| Formula | Space group | Case | Functional | Remark | Result | measured |
|---|---|---|---|---|---|---|
| Mg2In2Sn | C2/c, monoclinic | - | DFT (r2SCAN) | - | minimum magnesium–indium bond distance d_min 2.95 Å; minimum magnesium–tin bond distance d_min 3.00 Å | - |
| Hf3Mn8Al | Cm, monoclinic | - | DFT (r2SCAN) | - | N(E_F) with SOC 0.69 per eV per atom; E_coh (SOC) 4.10 eV atom⁻¹ | - |
| Rb2Li14Pb3O14 | Immm, orthorhombic | - | DFT (r2SCAN) | - | root-mean-square displacement of Rb along one axis at 298 K 0.139 Å; root-mean-square displacement of Li along one axis at 298 K 0.109 Å; root-mean-square displacement of Pb along one axis at 298 K 0.066 Å; root-mean-square displacement of O along one axis at 298 K 0.088 Å | - |
| SrBi2FeO6 | R3 | - | r²SCAN+U | - | enthalpy of formation -1.7 eV atom⁻¹ | - |
| ScTi2SnN | P4/mmm, tetragonal | - | DFT (r2SCAN) | - | Im ε_inter at ħω = 3 eV 12; Im ε_inter at ħω = 5 eV 9.8 | - |
| Sc4GeSiN | Cmcm, orthorhombic | - | DFT (r2SCAN) | - | Sc 3d partial density of states at the Fermi level per eV per Sc atom 1.07; Ge 4s partial density of states at the Fermi level per eV per Ge atom 0.008; Ge 4p partial density of states at the Fermi level per eV per Ge atom 0.12; Si 3p partial density of states at the Fermi level per eV per Si atom 0.13; N 2p partial density of states at the Fermi level per eV per N atom 0.053 | - |
| TlVAsI6 | P312 | - | r²SCAN+U+rVV10 | - | theoretical band-gap energy 1.7 eV | - |
| TiAgAl | Cmcm, orthorhombic | - | DFT (r2SCAN) | - | principal EFG component V_zz at the Al site -2.24 ×10²¹ V/m²; quadrupole asymmetry parameter for aluminum 0.89; abs(C_Q) for Al 7.95 MHz; highest pure quadrupole resonance frequency of aluminum 2.14 MHz | - |
| NbSb | Cmcm, orthorhombic | - | DFT (r2SCAN) | - | ρλ along the worst axis 29.7 ×10⁻¹⁶ Ω m² | - |
| Ba5P2 | C2/c, monoclinic | - | r²SCAN+rVV10 | - | electronic DOS at the Fermi energy 0.52 per eV per atom | - |
| Tb2Ni2Sn | P4/mbm | - | DFT (r2SCAN) | - | G 37.0 GPa; Young's modulus 98.1 GPa; ν 0.32; crystal density 9.33 g/cc; bulk modulus −V(∂P/∂V) 92.8 GPa; universal anisotropy factor A_U 0.43 | - |
| α-MgCl2 | R-3m | - | rVV10 | - | volume 22 Å³/atom | volume = 21.88 Å³/atom (diffraction) |
| KBH4 | P42/nmc | - | DFT (r2SCAN) | - | K 3p orbital occupancy per atom 6.0; VBM-referenced center of mass of the occupied K 3p partial DOS -10.83 eV; B 2p orbital occupancy per atom 2.9; VBM-referenced center of mass of the occupied B 2p partial DOS -0.64 eV; H 1s orbital occupancy per atom 1.0; VBM-referenced center of mass of the occupied H 1s partial DOS -1.81 eV | - |
| monoclinic Bi2O3 (10-1) with a trigonal MgI2 (0001) overlayer | - | - | r²SCAN+rVV10 with HSE06 band edges | - | VBM of MgI2 relative to Bi2O3 -1.37 eV; CBM of MgI2 relative to Bi2O3 -0.289 eV | - |
| Rh2CuSn | P4/mmm, tetragonal | - | PET-OMat-S (machine-learned potential) | without LO-TO splitting | maximum zone-center phonon frequency (no LO-TO splitting) 221 cm-1 | - |
| K2AlGaSe4 | I-4, tetragonal | - | DFT (LDA) | - | volume 27 Å³/atom | - |
| SiS2 | P21/c, monoclinic | vacancy on the S sublattice (V_S) | the study of a defect in DD-RSH-CAM (with r²SCAN+rVV10's lattice and size correction) | - | DD-RSH-CAM acceptor transition level of the defect relative to the valence band maximum 4.31 eV; deepest defect level from the nearest band edge (DD-RSH-CAM) 1.34 eV; E_C − E_D of the anion vacancy (DD-RSH-CAM) 3.66 eV | - |
| NaHfO(AsO4) | C2/c, monoclinic | - | DFT (r2SCAN) | - | abs(C_Q) for Hf 4037 MHz; highest pure quadrupole resonance frequency of hafnium 862 MHz; principal EFG component V_zz at the As site -1.68 ×10²¹ V/m²; quadrupole asymmetry parameter for arsenic 0.42; abs(C_Q) for As 12.7 MHz; highest pure quadrupole resonance frequency of arsenic 6.52 MHz | - |
| NaCdSe | P-1, triclinic | - | r²SCAN+rVV10 | - | minimum cadmium–selenium bond distance d_min 2.75 Å; minimum sodium–selenium bond distance d_min 2.94 Å | - |
| RbFeO6I | P312, trigonal | 5 GPa | LDA+U | doubtful: it relaxed to a cell whose proportions differ from the given one's by over 8% | volume 14 Å³/atom | - |
| RbLiHfSe3 | Cmcm, orthorhombic | - | r²SCAN+rVV10 | - | hull distance 0.0 meV/atom; E_coh 4.43 eV atom⁻¹; crystal density 5.60 g/cc; DFT+SOC formation energy -1.554 eV atom⁻¹ | - |
| MnAuS2 | R-3m, rhombohedral | - | DFT (r2SCAN) | - | C11 76.3 GPa; C12 40.8 GPa; C13 60.0 GPa; C33 285 GPa; C44 6.0 GPa; C14 9.6 GPa | - |
| beta-SiC | - | N in an interstitial position (N_i), growth conditions most conducive to defect formation | r²SCAN with HSE06 band edges | - | formation energy at the VBM for charge state +2 4.20 eV; formation energy at the VBM for charge state +1 4.75 eV; formation energy at the VBM for charge state 0 6.32 eV; formation energy at the VBM for charge state -1 8.37 eV | - |
| Rb3LiMn2Cl8 | P-3m1, trigonal | - | hybrid DFT (HSE06) | - | theoretical band-gap energy 5.4 eV | - |